According to DD-RSH-CAM, gamma-Ge₂SiN₄ (ε_biax = +1% in the (111) plane) has a computed smallest valence-to-conduction band gap at the same k-point of 3.500 eV.

As measured, CuInTe2 (I-42d) has a band gap of 0.95 eV. According to B1WC, chalcopyrite copper indium ditelluride has a computed smallest valence-to-conduction band gap at the same k-point of 0.894 eV.

According to HSE06, BaZrS4 (C2/c) has a computed smallest valence-to-conduction band gap at the same k-point of 2.918 eV and a hole conductivity effective mass (directional harmonic mean) of 1.163 m_e.

When bulk SiO2 (P42/mnm) is measured, the optical gap is 8.75 eV (single crystal, 290 K, optical absorption threshold). According to HSE06, the (100) surface of stishovite (silicon dioxide) (P4₂/mnm) (thickness t = 8.4 Å) has a computed smallest valence-to-conduction band gap at the same k-point of 6.807 eV.

At the MS1 level, hexagonal magnesium zirconium selenide MgZrSe₂ (P6₃/mmc) shows a computed smallest valence-to-conduction band gap at the same k-point of 1.047 eV.

According to HSE06, monoclinic ordered PbMg₀.₅Cd₀.₅SnSe₃ (C2) (ε_biax = -0.5% in the (010) plane) has a computed smallest valence-to-conduction band gap at the same k-point of 0.854 eV, a strain energy of 0.457 meV/atom and a mean in-plane stress σ_∥ (positive = tensile) of -0.508 GPa.

At the r2SCAN level, tetragonal Zn₂Sr₂OSe₂F₂ (I4/mmm) shows a computed smallest valence-to-conduction band gap at the same k-point of 2.791 eV.

At the LDA level, orthorhombic Al₃GaBAs₅ (Imm2) shows a computed smallest valence-to-conduction band gap at the same k-point of 0.815 eV.

At the evGW@r2SCAN level, tetragonal ordered Rb₃Au₂Br₀.₅Cl₀.₅ (I4/mmm) shows a computed smallest valence-to-conduction band gap at the same k-point of 2.775 eV.

According to HSE06, rhombohedral strontium nickel fluoride SrNiF₆ (R3̄m) (ε_biax = -4.5% in the (112̄0) plane) has a computed smallest valence-to-conduction band gap at the same k-point of 3.811 eV.

At the HSE06 level, rhombohedral Mg₇S₂Se₂Te₃ (R3m) (ε_biax = -1.5% in the (112̄0) plane) shows a computed smallest valence-to-conduction band gap at the same k-point of 2.339 eV, a strain energy of 3.069 meV/atom and a mean in-plane stress σ_∥ (positive = tensile) of -1.140 GPa.

According to r2SCAN, ScAlN2 (I41/amd) (-3% biaxial strain in the (110) plane) has a computed smallest valence-to-conduction band gap at the same k-point of 1.139 eV.